Values from experiment

Task: give the experimental result for LiNiO2 (α-NaFeO2 type, R-3m, hexagonal axes, 12 atoms per cell).
Answer: volume of the unit cell 102.5 Å³

Q: What volume of the unit cell has been measured for SrMg4 (P63/mmc, Z = 18, diffraction)?
A: 2714 Å³.

Q: What volume of the unit cell has been measured for TiNiO3 (R-3, hexagonal axes, 30 atoms per cell, diffraction)?
A: 302.5 Å³.

Task: give the experimental result for SrV3O7 (Pmmn, 22 atoms per cell, 175 K, diffraction).
Answer: volume of the unit cell 294.6 Å³

Task: give the experimental result for Ba2S3 (I41md, Z = 4, single crystal, X-ray diffraction).
Answer: volume of the unit cell 595.8 Å³

Q: What volume of the unit cell has been measured for Ca7CuPt2O12 (C2, Z = 2, diffraction)?
A: 544.2 Å³.

Q: What volume of the unit cell has been measured for NaAg2 (MgCu2 type, Fd-3m, 24 atoms per cell)?
A: 494.9 Å³.

Q: What volume of the unit cell has been measured for VAuS2 (P63/mmc, 8 atoms per cell, diffraction)?
A: 131.9 Å³.

Task: give the experimental result for Sm2Sn2O7 (cubic pyrochlore, Fd-3m, 88 atoms per cell, 5 K, neutron powder diffraction).
Answer: volume of the unit cell 1157 Å³

Task: give the experimental result for RhSb3 (CoAs3 type, Im-3, 32 atoms per cell).
Answer: volume of the unit cell 786.3 Å³

Task: give the experimental result for ZrPtSi (Pnma, 12 atoms per cell, powder XRD).
Answer: volume of the unit cell 194.1 Å³

Task: give the experimental result for Ti (α, hcp, P63/mmc, 2 atoms per cell, commercially pure).
Answer: volume of the unit cell 35.3 Å³

Task: give the experimental result for CuAuF5 (P-1, Z = 1, diffraction).
Answer: volume of the unit cell 96.17 Å³

Q: What volume of the unit cell has been measured for K7BaY2B15O30 (R32, hexagonal axes, Z = 3, 296 K, diffraction)?
A: 2296 Å³.

Task: give the experimental result for GeBi2O5 (Cmc21, 32 atoms per cell, diffraction).
Answer: volume of the unit cell 462.7 Å³

Q: What volume of the unit cell has been measured for Cu2CoSiS4 (I-42m, Z = 2, X-ray powder diffraction)?
A: 285.9 Å³.